Formula	Space group	System	measured	Method	Remark	Result
Ag$_{2}$ZnP$_{2}$S$_{6}$	C2/c, #15	-	-	r²SCAN+rVV10	-	number of 4d electrons per silver atom in filled states 9.8; band center ε_4d − E$_{VBM}$ of occupied Ag states -2.99 eV; number of 3d electrons per zinc atom in filled states 10; band center ε_3d − E$_{VBM}$ of occupied Zn states -6.42 eV; number of 3p electrons per phosphorus atom in filled states 2.9; number of 3p electrons per sulfur atom in filled states 4.7
TaCo$_{3}$Zn$_{2}$	Cmmm, #65	-	-	DFT (r2SCAN)	-	volume 12.5 Å³ per atom
C6Br4O6Ru2	C2/m	-	-	GW (G0W0 from HSE06)	-	calculated band gap 5.23 eV
K$_{2}$YNb$_{6}$Cl$_{18}$	R$\bar{3}$, #148	-	-	DFT (r2SCAN)	-	saturation magnetization 0.018 T
SrMo$_{6}$Se$_{4}$S$_{4}$(0 0 1) slab	P1, #1	Se termination above MoSeS	-	DFT (r2SCAN)	-	workfunction 5.38 eV
HgC$_{12}$N$_{6}$H$_{8}$Cl$_{2}$	P$\bar{1}$, #2	-	-	r²SCAN+rVV10	-	number of 5d electrons per mercury atom in filled states 9.9; band center ε_5d − E$_{VBM}$ of occupied Hg states -5.40 eV; number of 2p electrons per carbon atom in filled states 2.7; band center ε_2p − E$_{VBM}$ of occupied C states -5.40 eV; number of 2p electrons per nitrogen atom in filled states 3.3; band center ε_2p − E$_{VBM}$ of occupied N states -4.67 eV
CaBiS$_{2}$F	P4/nmm, #129	-	-	r²SCAN shifted to the HSE06 gap + SOC	-	long-wavelength index of refraction 3.96; ion-clamped dielectric constant 15.7; refractive index n (λ = 589 nm) 4.19; birefringence in the long-wavelength limit 1.885; Δn at 589 nm 1.871; optical absorption edge at 1 μm⁻¹ (direct transitions only) 0.57 eV
CaSn$_{4}$Te$_{5}$	Imm2, #44	temperature: 600, bands: hse06, carriers: holes, doping: 19	-	r²SCAN's bands fitted to HSE06's (with spin-orbit coupling)	-	bandgap of the input band structure (HSE06 with SOC) 0.35 eV
Nb$_{2}$CuCS$_{2}$	P3m1, #156	-	-	hybrid DFT (HSE06)	-	lowest ω$_{opt}$(Γ) (< 0 if imaginary) 88.80 cm-1
Cs$_{4}$IrO$_{4}$	I4/m, #87	-	-	r²SCAN+rVV10	-	volume 23.8 Å³ per atom
K$_{2}$Pu$_{2}$HfTe$_{6}$	C2/m, #12	-	-	r²SCAN+rVV10	-	volume 37.3 Å³ per atom
CaCuGa	Imm2, #44	-	-	DFT (r2SCAN)	-	⟨V$_{Bader}$⟩(Ca) 14.0 Å³; ⟨V$_{Bader}$⟩(Cu) 20.8 Å³; ⟨V$_{Bader}$⟩(Ga) 23.5 Å³
V$_{4}$Ru$_{5}$Ge	P4/mmm, #123	-	-	DFT (r2SCAN)	-	CIELAB lightness 81; a* 1; CIELAB b* (+ yellow, − blue) -2; CIE 1976 a,b chroma 2
Fe2Pd8Pt	C2/m	-	-	DFT (r2SCAN)	-	mean Bader charge on iron atoms 0.83 e; mean Bader charge on palladium atoms -0.17 e; mean Bader charge on platinum atoms -0.27 e
CaMg$_{2}$Cu$_{4}$	I4/mmm, #139	-	-	DFT (r2SCAN)	-	CIELAB lightness 90; a* 0.00; CIELAB b* (+ yellow, − blue) 11; CIE 1976 a,b chroma 11
Sr$_{2}$Zr$_{7}$O$_{16}$	R$\bar{3}$, #148	-	-	DFT (r2SCAN)	-	average on-site harmonic force constant for strontium 128 N/m; average on-site harmonic force constant for zirconium 344 N/m; average on-site harmonic force constant for oxygen 199 N/m
MoCo	Pm$\bar{3}$m, #221	constrained to the TiCo lattice	-	DFT (r2SCAN)	-	calculated band gap 0.00 eV
15R-SiC	R3m, #160	under 5 GPa	SiC (15-layer polytype, R3m): size of the birefringence = 0.0474 (doped, at 584 nm, interference fringes in a prism); SiC (15R, R3m) at ambient pressure: electronic permittivity = 6.52 (in the basal plane, 300 K), refractive index = 2.65 (in the basal plane)	r²SCAN+D3(BJ)-ATM	-	one-third of the trace of the high-frequency dielectric tensor 6.561; zero-frequency electronic refractive index (directional average) 2.561; Δn (n$_{e}$ − n$_{o}$) 0.044
cubic VN	-	-	-	DFT (r2SCAN)	-	net spin moment 0.00 μ_B/atom
I4/mmm Bi$_{2}$O$_{2}$Te(101)/P4$_{2}$/mnm MgF$_{2}$(110)	-	-	-	r²SCAN+rVV10 with HSE06 band edges	-	valence-band offset (film minus the substrate) 7.55 eV
LiCd$_{3}$	P6$_{3}$/mmc, #194	-	-	DFT (r2SCAN)	-	unscreened free-electron (Drude) plasma energy 7.08 eV; lowest bare plasma energy over all polarisations 6.86 eV; energy of the lowest plasmon mode 8.46 eV; LSPR quality factor −ε′/ε″ (λ = 633 nm) 1.6; percentage of solar radiation absorbed by an opaque slab 20 %; visible light transmission (VLT) through a 10 nm film 19 %
SrMgP3O2N5	P21/c	O vacancy, site 4e at 0.28 0.55 0.45	-	r²SCAN with HSE06 band edges	further charges may be stable	number of unpaired electrons in the +2 charge state 0.00; number of unpaired electrons in the +1 charge state 1; number of unpaired electrons in the 0 charge state 0.00
HgCdTeSe	R3m, #160	-	-	hybrid DFT (HSE06)	-	calculated band gap 0.40 eV
MnRuRhGe	F-43m	-	-	DFT (r2SCAN)	-	lowest ω$_{opt}$(Γ) (< 0 if imaginary) 190.7 cm-1
Cs$_{2}$K$_{2}$ZnSb$_{2}$	R$\bar{3}$m, #166	neutral Sb-on-Zn antisite, 28-atom supercell	-	DFT (PBEsol)	-	total spin moment per cell 1 μ_B; maximum local spin moment 0.177 μ_B
Zn$_{3}$MnCr$_{8}$Se$_{16}$	R3m, #160	-	-	DFT (r2SCAN)	-	saturation magnetization 0.57 T
Y3RuRh2	P4/mmm	-	-	DFT (r2SCAN)	-	mean Bader charge on yttrium atoms 1.57 e; mean Bader charge on ruthenium atoms -1.62 e; mean Bader charge on rhodium atoms -1.55 e
HoMn$_{2}$O$_{5}$	Pbam, #55	-	HoMn2O5 (phase not stated): ordered moment = 3.38 μB (for Mn, 1.5 K, Mn3+ site, helical order, neutron diffraction)	hybrid DFT (HSE06)	4f moments left out	maximum absolute site-projected moment within Mn spheres 3.27 μ_B
Al$_{2}$S$_{3}$	I4$_{1}$/amd, #141	substitutional Ti impurity at the Al site, 16h site at (0, 0.02, 0.67)	-	r²SCAN with HSE06 band edges	-	no-phonon line energy for electron trapping by the defect in charge state +1 1.30 eV; relaxation energy for electron capture in charge state +1 0.38 eV; mean phonon energy E$_{ph}$ for capture of an electron by the +1 charge state 45 meV; lower bound on the HR factor for electron capture at charge +1 8.4; classical ΔE$_{b}$ for nonradiative electron capture at charge +1 0.56 eV; luminescence peak if a centre of charge +1 captures an electron radiatively 0.92 eV
Pd$_{3}$Au$_{3}$Zn$_{2}$Al$_{4}$	P4/mmm, #123	pH: 7	-	a Pourbaix diagram (r²SCAN, with tabulated energies of ions and oxides)	-	Pourbaix decomposition energy at pH 7 and −0.8 V 0.430 eV per atom; fraction of atoms, not counting oxygen and hydrogen, that pass into solution or the gas phase at pH 7 and a potential of −0.8 V 0.00 %
Cs$_{2}$AgCeBr$_{6}$	Fm$\bar{3}$m, #225	-	-	r²SCAN+U	-	net spin moment 0.10 μ_B/atom
MoFe$_{2}$GaN	P4/mmm, #123	-	-	DFT (r2SCAN)	-	Fermi-level DOS projected onto Mo 4d orbitals (per eV per Mo atom) 0.43; Fermi-level DOS projected onto Fe 3d orbitals (per eV per Fe atom) 0.76; Fermi-level DOS projected onto Ga 4s orbitals (per eV per Ga atom) 0.010; Fermi-level DOS projected onto Ga 4p orbitals (per eV per Ga atom) 0.11; Fermi-level DOS projected onto N 2p orbitals (per eV per N atom) 0.032